formula; symmetry; system; theory; remark; result; observed
wurtzite-stannite Cu2CdSiS4; -; -; vdW-DF3-opt2; -; "lattice constant a 7.612 Å; lattice constant b 6.442 Å; lattice constant c 6.251 Å"; a = 7.609, b = 6.481, c = 6.249 Å (single crystal, 296 K, single-crystal XRD, on the paper's own axes)
CaTl2Br4; C2/m; -; PBEsol; -; "lowest optical phonon at the zone centre (negative if imaginary) 27.44 cm⁻¹; mean electronic relative permittivity 4.247; long-wavelength refractive index (mean over directions) 2.061"; -
Hf2CuP; P21/m; -; r²SCAN; -; bulk modulus 166 GPa; -
TbHo3S6; P21/m; Ho-site Mg (MgHo), atomic position 2e: 0.16, 0.25, 0.58; r2SCAN with HSE06 band edges; "further charges may be stable; 4f levels left out"; "transition level above valence band (+1/-1) 0.22 eV; transition level below conduction band (+1/-1) 1.68 eV"; -
Cu2InAl3; P-4m2; -; r²SCAN; -; "states at the Fermi level per eV per atom of its element (Cu 3d) 0.049; states at the Fermi level per eV per atom of its element (In 5s) 0.031; states at the Fermi level per eV per atom of its element (In 5p) 0.30; states at the Fermi level per eV per atom of its element (Al 3p) 0.29"; -
Pb3CdS4; Pmmm; -; PBEsol; -; "shear modulus (Hill average) 30.57 GPa; Young's modulus (Hill average) 79.05 GPa; Poisson's ratio (Hill average) 0.293; longitudinal speed of sound in a polycrystal 3.758 km/s; transverse speed of sound in a polycrystal 2.033 km/s; elastic Debye temperature 233.5 K"; -
Sr3SnS4; Pmm2; at p = 6 GPa; vdW-DF; doubtful; volume 25.8 Å³ per atom; -
La6SiSb2Se3; C2/m; -; r2SCAN+rVV10; -; "colour CIELAB (L*) 62; colour CIELAB (a*) -2; colour CIELAB (b*) -2; colour CIELAB (C*) 3"; -
MgCu2TiSe4; I-4; same cell size and shape as MgCu2TiS4; r²SCAN; doubtful; mean electron effective mass 1.21 electron masses; -
Mg2Cd2HgSeTe4; Cm; -; PET-MAD-S 1.6+D3(BJ) (machine-learned potential); -; volume 32.7 Å³ per atom; -
high-temperature barium metasilicate; -; O vacancy (VO), under growth conditions most conducive to the defect, on the 4a site at (0.24, 0.08, 0.9); r2SCAN with HSE06 band edges; further charges may be stable; formation energy with Fermi level in mid gap 0.34 eV; -
Mn3BC; Cmcm; double counting: fixed, bands: r2scan, kelvin: 600; r2SCAN+DMFT at 600 K with a fixed double counting, paramagnetic; -; "paramagnet's gap by DMFT 0.0 eV; lasting local moment by DMFT 1.39 μB; instantaneous local moment by DMFT 2.36 μB"; -
Y4NiRu2; R-3m; -; r²SCAN; -; "absorption of a small sphere in water (400 to 700 nm) 18 μm²/μm³; absorption of a small sphere in water (700 to 1350 nm) 5.2 μm²/μm³"; -
WNi2Pt2; C2/m; -; r²SCAN; -; formation energy -0.21 eV per atom; -
Mg6Zn2In; Immm; -; r²SCAN; -; "interband ε2 (3 eV) 5.5; interband ε2 (5 eV) 1.2"; -
LaAgTiO4; P4/nmm; -; r²SCAN; -; distance to the next valence band 0.00 eV; -
Sr2CaNi7B2; R-3m; -; r²SCAN; -; "plasma frequency 2.01 eV; rms Fermi velocity 3.34 ×10⁵ m/s; resistivity times mean free path 43.2 ×10⁻¹⁶ Ω m²; lowest plasma frequency 1.62 eV; highest plasma frequency 2.63 eV; resistivity times mean free path along best axis 27.3 ×10⁻¹⁶ Ω m²"; -
Ba3Sc4O9; R-3m; Sc-site Fe (FeSc), 6c position, (x, y, z) = (0, 0, 0.28); r2SCAN with HSE06 band edges; further charges may be stable; "zero phonon line (hole capture at charge -1) 3.42 eV; relaxation energy (hole capture at charge -1) 0.83 eV; mean phonon energy (hole capture at charge -1) 69 meV; lower bound on the Huang Rhys factor (hole capture at charge -1) 12.0; classical barrier to nonradiative capture (hole capture at charge -1) 2.01 eV; emission peak if radiative (hole capture at charge -1) 2.58 eV"; -
Ir2Pt7; P-31m; -; MACE-MPA-0 (machine-learned potential); -; bulk modulus 272 GPa; -
KTlMo2O8; P-3m1; -; r2SCAN shifted to the HSE06 gap; -; "refractive index at long wavelengths 1.86; electronic permittivity 3.46; refractive index at 589 nm 1.90; birefringence at long wavelengths 0.035; birefringence at 589 nm 0.035; Abbe number 27"; -
Ag2GeTeSe2; Cmc21; -; r²SCAN; -; net magnetic moment 0.00 μB per atom; -
(H3O)2SnF6·2H2O; P21/c; 119Sn Mössbauer spectrum; r2SCAN+rVV10; -; "isomer shift against CaSnO3 or SnO2 (Sn) -0.26 mm/s; quadrupole splitting (Sn) 0.51 mm/s; field gradient Vzz (Sn) -5.83 ×10²¹ V/m²; field gradient's asymmetry (Sn) 0.57"; -
Ti8AlS9; Cc; dopant pair: middle; HSE06; -; density of states within about 0.4 eV of the Fermi level 0.231 states/eV per atom; -
WMoSe3S; P3m1; -; HSE06; -; "calculated least direct gap 0.71 eV; calculated band gap with spin-orbit coupling 0.46 eV; calculated least direct gap with spin-orbit coupling 0.46 eV"; -
SnNb4Se8; C2/m; -; r2SCAN+rVV10; -; "reflectance (450 nm) 45 %; reflectance (550 nm) 41 %; reflectance (633 nm) 38 %; reflectance (650 nm) 37 %"; -
BaRu2Ga2C; P4/mmm; -; r²SCAN; -; "plasma frequency 3.29 eV; rms Fermi velocity 5.30 ×10⁵ m/s; resistivity times mean free path 25.3 ×10⁻¹⁶ Ω m²; lowest plasma frequency 3.24 eV; highest plasma frequency 3.39 eV; resistivity times mean free path along best axis 24.9 ×10⁻¹⁶ Ω m²"; -
Ge3Te2Se; P3m1; -; r²SCAN; -; "refractive indices for light polarised (across c) 6.004; refractive indices for light polarised (along c) 5.345"; -
Cu2SiS3(110); Cmc21; t_film = 16.3 Å; LDA; -; calculated band gap 1.45 eV; bulk Cu2SiS3 (phase not stated): band gap 2.56 eV
AgSbO3; Fd-3m; -; PBE+D3; -; calculated band gap 0.22 eV; optical gap 2.3 eV (at room temperature, by spectroscopic ellipsometry, on a polished pressed pellet)
PdTl2(101); I4/mcm; t_film = 8.7 Å; r²SCAN; -; surface energy 0.53 J/m²; -
NbNiAs2; Pnma; -; r²SCAN; -; "shear modulus 83.8 GPa; Young's modulus 214 GPa; Poisson ratio 0.28; density 8.11 g/cm³; hydrostatic bulk modulus 158 GPa; universal anisotropy index 0.33"; -
CrMn2Co; Fm-3m; -; r²SCAN; -; "nearest neighbours (Cr–Mn) 2.55 Å; nearest neighbours (Mn–Co) 2.55 Å"; -